Calculated properties

ZnGa$_2$SnP$_4$ in I$\bar{4}$; DFT-HSE06; calculated band gap: 1.79 eV
C$_{18}$H$_{18}$N$_4$O$_4$ in P$\bar{1}$; DFT-HSE06; calculated band gap: 3.40 eV
Sn$_3$O$_4$ in P2$_1$/c; r2SCAN+rVV10; calculated band gap: 2.08 eV [experiment: Sn3O4 (P21/c): band gap = 2.61 eV (nanostructure, diffuse reflectance)]
V4Ru4Pt5 in I4/m; DFT-r2SCAN; calculated band gap: 0.00 eV